Compound; Space group; lab value; Theory; Result
Ga2Ge2O7; C2/m; -; DFT-r2SCAN; "dE_g/dP 49.9 meV/GPa; calculated dE_g/d ln V -8.62 eV; calculated volume deformation potential of the minimum direct band gap -8.71 eV; K 173 GPa"
BaWF6 (barium tungsten fluoride); C2/m; -; r2SCAN+U; "dE_g/dP -5.0 meV/GPa; calculated dE_g/d ln V 0.29 eV; calculated volume deformation potential of the minimum direct band gap 0.22 eV; d ln μ/d ln V of the magnetic moment μ 0.02; K 56.6 GPa"
SrBiO3 (strontium bismuth oxide); C2/c; -; DFT-r2SCAN; "dE_g/dP 6.1 meV/GPa; calculated dE_g/d ln V -0.70 eV; calculated volume deformation potential of the minimum direct band gap -0.94 eV; K 116 GPa"
SrPd2F8 (strontium palladium fluoride); C2/m; -; DFT-r2SCAN; "dE_g/dP -23.3 meV/GPa; calculated dE_g/d ln V 0.55 eV; d ln μ/d ln V of the magnetic moment μ 0.29; K 23.6 GPa"
Y3Fe5O12 (yttrium iron oxide); Ia-3d; bulk modulus = 161.5 GPa (garnet, single crystal, 296 K, from single-crystal stiffnesses); r2SCAN+U; "dE_g/dP -7.0 meV/GPa; calculated dE_g/d ln V 1.15 eV; calculated volume deformation potential of the minimum direct band gap 1.89 eV; d ln μ/d ln V of the magnetic moment μ 0.10; K 165 GPa"
orthorhombic GeS; Pnma; bulk modulus = 40.7 GPa (alpha-SnS type); r2SCAN+rVV10; "dE_g/dP -37.2 meV/GPa; calculated dE_g/d ln V 0.97 eV; calculated volume deformation potential of the minimum direct band gap 0.97 eV; K 26.1 GPa"
Be2BaSi2O7; Pmn2_1; -; DFT-r2SCAN; "dE_g/dP 81.9 meV/GPa; calculated dE_g/d ln V -7.60 eV; calculated volume deformation potential of the minimum direct band gap -8.33 eV; K 92.8 GPa"
FeLaTeO6; P-31c; -; r2SCAN+U; "dE_g/dP 1.6 meV/GPa; calculated dE_g/d ln V -0.22 eV; calculated volume deformation potential of the minimum direct band gap -0.23 eV; d ln μ/d ln V of the magnetic moment μ 0.02; K 137 GPa"
CuCa2O2Br2; I4/mmm; -; r2SCAN+rVV10; "dE_g/dP 3.3 meV/GPa; calculated dE_g/d ln V -0.09 eV; calculated volume deformation potential of the minimum direct band gap 0.37 eV; d ln μ/d ln V of the magnetic moment μ 0.06; K 28.4 GPa"
MoP4O12; C2/c; -; r2SCAN+U; "dE_g/dP 20.0 meV/GPa; calculated dE_g/d ln V -0.70 eV; calculated volume deformation potential of the minimum direct band gap -0.81 eV; d ln μ/d ln V of the magnetic moment μ 0.09; K 35.3 GPa"
VSrSbO6; P-31c; -; DFT-r2SCAN; "dE_g/dP 8.6 meV/GPa; calculated dE_g/d ln V -0.79 eV; calculated volume deformation potential of the minimum direct band gap -0.94 eV; K 92.9 GPa"
C12H18NiO4; P-1; -; r2SCAN+rVV10; "dE_g/dP -37.5 meV/GPa; calculated dE_g/d ln V 0.44 eV; calculated volume deformation potential of the minimum direct band gap 0.39 eV; K 11.6 GPa"
CuCo11O16; P2/m; -; r2SCAN+U; "dE_g/dP -1.5 meV/GPa; calculated dE_g/d ln V 0.32 eV; d ln μ/d ln V of the magnetic moment μ 1.19; K 216 GPa"
AuAlS2 (gold aluminum sulfide); Ibam; -; r2SCAN+rVV10; "dE_g/dP -184 meV/GPa; calculated dE_g/d ln V 5.07 eV; calculated volume deformation potential of the minimum direct band gap 2.64 eV; K 27.6 GPa"
ZnBa2GeO; P2_1/m; -; r2SCAN+rVV10; "dE_g/dP -2.7 meV/GPa; calculated dE_g/d ln V 0.13 eV; calculated volume deformation potential of the minimum direct band gap 0.93 eV; K 47.1 GPa"
MgSe; R-3m; MgSe (Fm-3m): bulk modulus = 62.8 GPa (powder, energy-dispersive X-ray diffraction under pressure); r2SCAN+rVV10; "dE_g/dP -200 meV/GPa; calculated dE_g/d ln V 2.89 eV; calculated volume deformation potential of the minimum direct band gap 3.26 eV; K 14.4 GPa"
CH5PO3N2; P-1; -; r2SCAN+rVV10; "dE_g/dP -69.0 meV/GPa; calculated dE_g/d ln V 1.07 eV; calculated volume deformation potential of the minimum direct band gap 1.07 eV; K 15.5 GPa"
Tl3YBi2S6 (thallium yttrium bismuth sulfide); C2/m; -; r2SCAN+rVV10; "dE_g/dP -43.1 meV/GPa; calculated dE_g/d ln V 2.17 eV; K 50.3 GPa"
ZrCu2SeS2; C2/m; -; DFT-r2SCAN; "dE_g/dP -38.8 meV/GPa; calculated dE_g/d ln V 2.20 eV; calculated volume deformation potential of the minimum direct band gap 1.26 eV; K 56.7 GPa"
NaSe2; I-42d; -; r2SCAN+rVV10; "dE_g/dP -21.9 meV/GPa; calculated dE_g/d ln V 0.50 eV; calculated volume deformation potential of the minimum direct band gap 0.43 eV; K 23.0 GPa"
Sc(HPO4)(H2PO4)·H2O; P2_1/c; -; DFT-r2SCAN; "dE_g/dP 42.9 meV/GPa; calculated dE_g/d ln V -1.04 eV; calculated volume deformation potential of the minimum direct band gap -1.04 eV; K 24.3 GPa"
YAuOS; P2221; -; DFT-r2SCAN; "dE_g/dP -5.0 meV/GPa; calculated dE_g/d ln V 0.34 eV; calculated volume deformation potential of the minimum direct band gap 1.74 eV; K 68.0 GPa"
Cu2Zn3As4O16; P1; -; DFT-r2SCAN; "dE_g/dP 9.0 meV/GPa; calculated dE_g/d ln V -0.39 eV; calculated volume deformation potential of the minimum direct band gap -0.32 eV; K 43.7 GPa"
CaGa2Se2S2; Cccm; -; DFT-r2SCAN; "dE_g/dP -7.7 meV/GPa; calculated dE_g/d ln V 0.29 eV; calculated volume deformation potential of the minimum direct band gap -0.01 eV; K 37.6 GPa"